Task: estimate the r²SCAN result for a (11-22)-oriented surface of Ti5Si3C in P6_3/mcm.
Answer: surface energy 2.18 J/m2

Q: What does r2SCAN+U give for orthorhombic CaVO3 in Pnma?
A: The mean electron mass is 1.00 m_e.

Q: What does r²SCAN give for Cu4Au2Ga in Cmmm?
A: The electrons per atom (filled shells, Ga 4p) is 2.7 and the band centre from the Fermi level (filled shells, Ga 4p) is -4.40 eV.

Task: estimate the r2SCAN+rVV10 result for C5H4Cl2Cu3N3 in P2_1/m.
Answer: volume 12.1 Å³/atom
In experiments on C5H4Cl2Cu3N3 (P21/m), the volume is 12.80 Å³/atom (293 K, diffraction).

Q: What does r²SCAN give for Ti2Ni3In2 in R-3m?
A: The net moment is 0.00 μB/atom.

Q: What does r²SCAN give for Li2Ti5Se8 in Cm?
A: The largest atomic moment is 1.10 μB, the magnetisation is 0.01 T and the size of the spin polarisation at Fermi level is 40 %.

Q: What does r²SCAN give for CuRhVS4 in Imma?
A: The states at the Fermi level per eV per atom of its element (Cu 3d) is 0.32, the states at the Fermi level per eV per atom of its element (Rh 4d) is 0.37, the states at the Fermi level per eV per atom of its element (V 3d) is 1.00 and the states at the Fermi level per eV per atom of its element (S 3p) is 0.29.

Q: What does r2SCAN+U give for CoNb2O6 in C2/m?
A: The nearest neighbours (Nb–O) is 1.80 Å and the nearest neighbours (Co–O) is 1.99 Å.

Q: What does MACE-MPA-0 (machine-learned potential) give for MgZnTh2N4 in Pmm2?
A: The energy of formation is -1.11 eV/atom.

Q: What does r2SCAN+rVV10 give for Cl at the O position (2-fold site) in Ni2V2O7 in C2/m (sublattice concentration 1/21)?
A: The net spin moment of the cell is 13 μB and the largest spin moment on one atom is 1.671 μB.

Task: estimate the SevenNet-l3i5 (machine-learned potential) result for Cu2CdIn2Se5 in Cm.
Answer: bulk modulus 52 GPa

Task: estimate the r²SCAN result for YMg2Ru in Cmcm.
Answer: absorption of a small sphere in water (400 to 700 nm) 17 μm²/μm³ and absorption of a small sphere in water (700 to 1350 nm) 6.0 μm²/μm³

Task: estimate the r2SCAN+U result for Li3Ni2OsO6 in C2/m.
Answer: mean Bader charge (Li) 0.91 e, mean Bader charge (Ni) 1.29 e, mean Bader charge (Os) 2.28 e and mean Bader charge (O) -1.26 e

Task: estimate the WC result for Hf2ZrVMn2Si4 in Cm.
Answer: density of states within about 0.4 eV of the Fermi level 0.775 states/eV per atom

Q: What does r²SCAN give for an excess electron self-trapped as a small polaron in BiSc(BO3)2 in R-3?
A: The trapping energy is 0.74 eV, the level below conduction band is 2.35 eV and the distortion energy is 1.61 eV.

Task: estimate the r2SCAN+rVV10 result for Zr3AlO in Pm-3m.
Answer: bulk modulus 145 GPa